1. GaLuCs2O4 [Cc, no. 9]: r2SCAN meta-GGA shear modulus G 20 GPa, Young's modulus 49 GPa
2. Er2SiO4Se [Pbcm, no. 57]: r2SCAN meta-GGA shear modulus G 71.3 GPa, Young's modulus 180 GPa, Poisson ratio 0.26, ρ 7.70 g/cc, bulk modulus 124 GPa, elastic anisotropy index Aᵁ 0.12 [lab value: density 7.562 g/cm³ (X-ray density)]
3. V4Pt2CN [P-3m1]: r2SCAN meta-GGA shear modulus G 123 GPa, Young's modulus 318 GPa, Poisson ratio 0.29, ρ 11.1 g/cc, bulk modulus 249 GPa, elastic anisotropy index Aᵁ 0.05
4. CoFe6 [I4/mmm, no. 139]: r2SCAN meta-GGA shear modulus G 77.6 GPa, Young's modulus 204 GPa, Poisson ratio 0.31, ρ 8.06 g/cc, elastic anisotropy index Aᵁ 1.1
5. Ti3VGe2C2 [P3m1]: r2SCAN meta-GGA shear modulus G 116 GPa, Young's modulus 284 GPa, Poisson ratio 0.22, ρ 5.86 g/cc, bulk modulus 172 GPa, elastic anisotropy index Aᵁ 0.13
6. WNb11 [Immm, no. 71]: r2SCAN meta-GGA shear modulus G 27.2 GPa, Young's modulus 77.7 GPa, Poisson ratio 0.43, ρ 9.37 g/cc, bulk modulus 183 GPa, elastic anisotropy index Aᵁ 3.4
7. TaNb2C3 [R3m]: r2SCAN meta-GGA shear modulus G 214 GPa, Young's modulus 525 GPa
8. Li3Mn5Te8 [P-4m2]: r2SCAN meta-GGA shear modulus G 5 GPa, Young's modulus 13 GPa
9. Al2Zn10LiCs [I4/m, no. 87]: r2SCAN+rVV10 shear modulus G 39 GPa, Young's modulus 100 GPa
10. RhNaRb2F6 [Fm-3m, no. 225]: r2SCAN meta-GGA shear modulus G 27.8 GPa, Young's modulus 70.1 GPa, Poisson ratio 0.26, ρ 4.50 g/cc, bulk modulus 49.1 GPa, elastic anisotropy index Aᵁ 0.23 [lab value: density 4.42 g/cm³ (elpasolite, powder)]
11. L12 AlTi3: GGA-PBEsol shear modulus G 72 GPa, Young's modulus 179 GPa [lab value: AlTi3 (P63/mmc): shear modulus 59 GPa; AlTi3 (α2, P63/mmc): Young's modulus 145 GPa]
12. delafossite CuGaO2 [R-3m]: r2SCAN+U shear modulus G 63 GPa, Young's modulus 168 GPa